Calculated properties

| crystal | symmetry | system | method | remark | result | experimental value |
|---|---|---|---|---|---|---|
| HoRh$_2$Si$_2$ | I4/mmm | - | DFT (r2SCAN) | - | interband imaginary permittivity ε″ at 3 eV 9.4; interband imaginary permittivity ε″ at 5 eV 7.0 | - |
| Pb3S2Se | Immm | (100) surface, 4.2 Å film | optPBE-vdW | doubtful: it includes the strain energy of another functional's geometry | surface formation energy 0.3 J m⁻² | - |
| Ca2Ga2Si | C2/m | - | DFT (r2SCAN) | - | interband imaginary permittivity ε″ at 0.5 eV 28; interband imaginary permittivity ε″ at 0.75 eV 21; interband imaginary permittivity ε″ at 1 eV 19; interband imaginary permittivity ε″ at 1.25 eV 15; interband imaginary permittivity ε″ at 1.5 eV 13; interband imaginary permittivity ε″ at 2 eV 17 | - |
| Rb$_2$O$_2$ (rubidium peroxide) | Immm | free carriers (electrons) | r2SCAN+SOC | - | Seebeck coefficient at 900 K and a carrier concentration of 1e+18 cm⁻³ -650 μV/K; Seebeck coefficient at 900 K and a carrier concentration of 1e+19 cm⁻³ -452 μV/K; Seebeck coefficient at 900 K and a carrier concentration of 1e+20 cm⁻³ -258 μV/K; Seebeck coefficient at 900 K and a carrier concentration of 1e+21 cm⁻³ -90 μV/K | - |
| Sn on the shared Ge/Si sublattice at the interface of PtSi(110) with Si$_{0.5}$Ge$_{0.5}$(111) | - | 1.25×10¹⁴ atoms/cm² | hybrid DFT (HSE06) | an idealized interface; the same calculation in r2SCAN failed its lab check | dopant energy on the Si sublattice deep inside Si$_{0.5}$Ge$_{0.5}$, relative to the primary interface site 0.39 eV; ΔE vs. main interface site (Si site, 3rd atomic layer of Si$_{0.5}$Ge$_{0.5}$) 0.21 eV; substitutional impurity energy on the silicon site in the second atomic plane of PtSi, referenced to the principal interface site 0.08 eV; ΔE vs. main interface site (Si site, 3rd atomic layer of PtSi) 0.00 eV; dopant energy on the Si sublattice deep inside PtSi, relative to the primary interface site 0.70 eV | - |
| Ba$_2$O$_6$PdTh | Fm$\bar{3}$m | - | r2SCAN shifted to the HSE06 gap | - | refractive index extrapolated to infinite wavelength 2.28; electronic contribution to the dielectric constant 5.21; RI at 589 nm 2.39; reciprocal dispersive power 16; E$_{onset}$ (direct absorption, α = 1/μm) 3.90 eV; calculated onset–gap separation (E$_{onset}$ − E$_{gap}$) 0.35 eV | - |
| GaPtTa | F$\bar{4}$3m | at T = 600 K | DFT (r2SCAN) | - | phononic part of the thermal conductivity 14 W/(m K); lattice thermal conductivity without isotope scattering 14 W/(m K); lattice thermal conductivity at a grain size of 100 nm 8.7 W/(m K); lattice thermal diffusivity (D$_{lat}$) 6.2 mm²/s; volumetric specific heat at constant volume 2.25 MJ/(m³ K); specific-heat-weighted anharmonic phonon linewidth in percent of frequency 0.63 | - |
| IrNi$_9$Pt$_2$ | P4/mmm | - | DFT (r2SCAN) | - | ρλ product along the least favorable axis 9.19 ×10⁻¹⁶ Ω m²; spin polarization of the current 48 % | - |
| BiCu$_3$La$_3$Sb$_3$ | R3c | temperature: 900, bands: hse06, carriers: holes, doping: 19 | AMSET without the carriers' screening of phonons (r2SCAN's bands fitted to HSE06's, with spin-orbit coupling) | - | S (AMSET, p = 10¹⁹ cm⁻³, T = 900 K) -38 μV/K; maximum p-type power factor at 900 K from AMSET 59.7 μW/(cm K²); (S²σ)_max for hole doping along the highest-PF axis (AMSET, T = 900 K) 69.8 μW/(cm K²); p-type power factor anisotropy at 900 K (AMSET, best-axis peak over worst-axis value at the same doping) 1.3; peak p-type ZT at 900 K with an assumed lattice thermal conductivity 1.60 | - |
| GdCl$_2$ (gadolinium dichloride) | R3m | - | r2SCAN+rVV10 shifted to the HSE06 gap | - | calculated onset–gap separation (E$_{onset}$ − E$_{gap}$) 0.50 eV; E$_{onset}$ (direct absorption, α = 10/μm) 2.19 eV; α$_{direct}$ at λ = 589 nm 6.6 per μm; theoretical maximum power conversion efficiency of a 0.5 μm thick solar cell from direct absorption 18.0 % | - |
| Ag$_2$CsK$_3$Sb$_2$ | Pm | - | r2SCAN+rVV10 | - | Cs 5p orbital occupancy per atom 6.0; barycentre of the filled part of the Cs 5p band referenced to the valence band edge E$_v$ -9.26 eV; K 3p orbital occupancy per atom 6.0; barycentre of the filled part of the K 3p band referenced to the valence band edge E$_v$ -14.61 eV; Ag 4d orbital occupancy per atom 9.9; barycentre of the filled part of the Ag 4d band referenced to the valence band edge E$_v$ -3.85 eV | - |
| AcS$_3$Si | P2$_1$/c | - | r2SCAN+rVV10 | - | energy separation between the two highest valence bands 0.20 eV | - |
| Ba$_2$In$_2$O$_5$ (barium indate) | Ima2 | - | DFT (r2SCAN) | - | Δa/a (%) per 1% ΔV/V 0.26; Δb/b (%) per 1% ΔV/V 0.37; percentage change in lattice constant c for a volume change of 1% 0.37 | - |
| InTe (indium monotelluride) | P6$_3$/mmc | - | r2SCAN+rVV10 | - | lattice thermal conductivity along the a axis at 300 K from the Boltzmann transport equation with r2SCAN 7.73 W/(m K); κ$_L$ along b at 300 K (r2SCAN, phonon BTE) 7.73 W/(m K); lattice thermal conductivity along the c axis at 300 K (BTE, r2SCAN) 1.32 W/(m K); phonon mean free path at 50% cumulative lattice thermal conductivity at 300 K (BTE, r2SCAN) 107.4 nm; average lattice thermal conductivity κ$_L$ at 300 K without isotope scattering (Boltzmann transport equation, r2SCAN) 5.67 W/(m K); four-phonon scattering rate of heat-carrying phonons normalized to their total rate at 300 K (Boltzmann equation, r2SCAN functional) 17.5 % | InTe (I4/mcm): thermal conductivity = 1 W/(m K) (300 K), thermal conductivity = 1.2 W/(m K) (single crystal, along c, 300 K, less the electrons' part, PPMS thermal transport option) |
| AsCCrNa$_2$O$_7$ | P2$_1$/m | - | r2SCAN+U | - | As 4p orbital occupancy per atom 1.2; barycentre of the filled part of the As 4p band referenced to the valence band edge E$_v$ -5.27 eV; O 2p orbital occupancy per atom 4.9; barycentre of the filled part of the O 2p band referenced to the valence band edge E$_v$ -3.12 eV | - |
| Li$_4$O$_8$Re$_3$ | R$\bar{3}$m | - | DFT (r2SCAN) | - | formation energy relative to the convex hull 33 meV per atom; E$_{coh}$ per atom 5.33 eV/atom; calculated density 7.93 g/cm³; spin-orbit-corrected formation energy per atom -1.867 eV/atom | - |
| CaCs$_4$O$_{12}$U$_3$ | Im$\bar{3}$m | - | r2SCAN shifted to the HSE06 gap | - | E$_{onset}$ (direct absorption, α = 10/μm) 4.07 eV; α$_{direct}$ at λ = 589 nm 0.00 per μm; theoretical maximum power conversion efficiency of a 0.5 μm thick solar cell from direct absorption 0.3 % | - |
| As$_2$BaCuNi | I$\bar{4}$m2 | - | DFT (r2SCAN) | - | ε$_1$ at 633 nm 0.37; absorptive part ε$_2$ of the complex permittivity for 633 nm light 6.7 | - |
| Cs$_2$MnO$_4$Rb | Imm2 | (100)-oriented surface, 6.3 Å thick | r2SCAN+rVV10 | - | largest on-site spin moment 1.523 μB | - |
| rutile SnO2 | P42/mnm | Sb on Sn's site, in the growth that favours it most | r2SCAN with HSE06 band edges | further charges may be stable | formation energy at the VBM for charge state +1 -2.91 eV | - |
| Nb$_5$Se$_4$ | I4/m | (101)-oriented surface, 6.4 Å thick | SG4 | doubtful: it includes the strain energy of another functional's geometry | surface formation energy 1.5 J m⁻² | - |
| Na3BiO(OH)4·2H2O | P-1 | - | r2SCAN+rVV10 | - | formation energy relative to the convex hull 0.0 meV per atom; E$_{coh}$ per atom 3.68 eV/atom; calculated density 3.66 g/cm³; spin-orbit-corrected formation energy per atom -1.311 eV/atom | - |
| AsCs$_3$Se$_4$ | Pnma | - | r2SCAN+SOC | - | valence-band spin splitting Δ$_v$ 0.00 meV; spin-splitting coefficient α$_{VB}$ 0.00 eV Å; SOC-induced conduction-band spin splitting 0.00 meV; conduction-band spin-splitting coefficient α 0.00 eV Å | - |
| delafossite CuAlO2 | R-3m | interstitial Al, in the growth that favours it most | r2SCAN with HSE06 band edges | further charges may be stable | midgap formation energy 8.98 eV | - |